Simulation summary

compound; space group; lab value; functional; V/N [A^3/atom]
NbAs2; No. 12; volume 18.01 Å³/atom (295 K, diffraction); DFT-r2SCAN; 18